| Compound | Space group | System | Method | Remark | Result | expt. |
|---|---|---|---|---|---|---|
| Y3Zr2Zn3 | Immm | - | r²SCAN | - | field gradient Vzz (Zr) 6.17 ×10²¹ V/m²; field gradient's asymmetry (Zr) 0.84; quadrupole coupling size (Zr) 26.2 MHz; highest NQR line (Zr) 7.13 MHz | - |
| Y3Pt2 | P4/mbm, tetragonal | - | r²SCAN | - | unscreened plasma energy of free electrons 2.34 eV; least unscreened plasma energy over polarisations 2.10 eV; lowest plasmon 11.53 eV; plasmonic quality −ε1/ε2 at 633 nm 0.38; sunlight absorbed by an opaque piece 41 %; daylight through a 10 nm film 33 % | - |
| SiBi4Te7 | P-3m1, trigonal | - | SCAN | doubtful: it includes the strain energy of another functional's geometry | energy of formation -0.1 eV/atom | - |
| CdAu2Ag6Zn3 | C2/m | - | HSE06 | - | density of states within about 0.4 eV of the Fermi level 0.230 states/eV per atom; energy of mixing from AuAg2Zn and CdAg2Zn in the P4/mmm structure 2.597 meV/atom | - |
| BaAl2 | Imma, orthorhombic | - | r²SCAN | - | elastic constant (C44) 38.5 GPa; elastic constant (C55) 44.8 GPa; elastic constant (C66) 38.3 GPa | - |
| YScIn2N4 | C2/m, monoclinic | -1.2% (001) biaxial strain | r²SCAN | - | lowest optical phonon at the zone centre (negative if imaginary) 122.1 cm⁻¹; mean electronic relative permittivity 7.988; long-wavelength refractive index (mean over directions) 2.826 | - |
| Mg4Mn5Te3O18 | C2/c, monoclinic | - | r2SCAN+U | - | mean Bader charge (Mg) 1.76 e; mean Bader charge (Mn) 1.54 e; mean Bader charge (Te) 3.45 e; mean Bader charge (O) -1.39 e | - |
| MnCdSe2 | P-3m1, trigonal | m/n superlattice, m = 1, n = 1 | HSE06 | - | net moment 1.2 μB/atom | - |
| non-crystalline (Zr0.67Ti0.21Hf0.12)O2 | - | - | r2SCAN+rVV10 | a learned potential made the glass | Cahill-Pohl minimum thermal conductivity at 300 K 1.1 W/(m K); Cahill-Pohl minimum thermal conductivity at high temperature 1.3 W/(m K); longitudinal speed of sound 5.94 km/s; transverse speed of sound 3.05 km/s | - |
| Ta2Nb5V5 | P2/c | 2 + 2 superlattice | SOGGA | - | density of states within about 0.4 eV of the Fermi level 1.348 states/eV per atom | - |
| GdCrTeO6 | P-31c | - | r2SCAN+U | - | net moment 0.0 μB/atom | - |
| aluminum orthoarsenate | I-4, tetragonal | at T = 300 K | r²SCAN | - | isochoric heat capacity 1.70 MJ/(m³ K) | - |
| BiMnO3 | Pnma | - | Boltzmann equation in r2SCAN+U | - | share of the lattice thermal conductivity that is tunnelling between modes at 300 K by the Boltzmann equation in r2SCAN+U 35.75 %; mean width of the phonons, as a share of their frequency, in r2SCAN+U at 300 K 5.9 % | - |
| Cu3AsSe4 | P-43m, cubic | at 0.5 GPa | SevenNet-0 (machine-learned potential) | - | lowest optical phonon at the zone centre (negative if imaginary) 38.64 cm⁻¹ | - |
| tellurium(IV) oxide | Fdd2, orthorhombic | - | HSE06 | without LO-TO splitting | top optical phonon 791 cm-1 | TeO2 (P41212): highest zone-centre phonon = 786 cm⁻¹ (at 85 K, by Raman scattering, on a single crystal) |
| YCu3Ga2 | Cmmm, orthorhombic | - | r²SCAN | - | permittivity at 633 nm (ε1) -1.3; permittivity at 633 nm (ε2) 16 | - |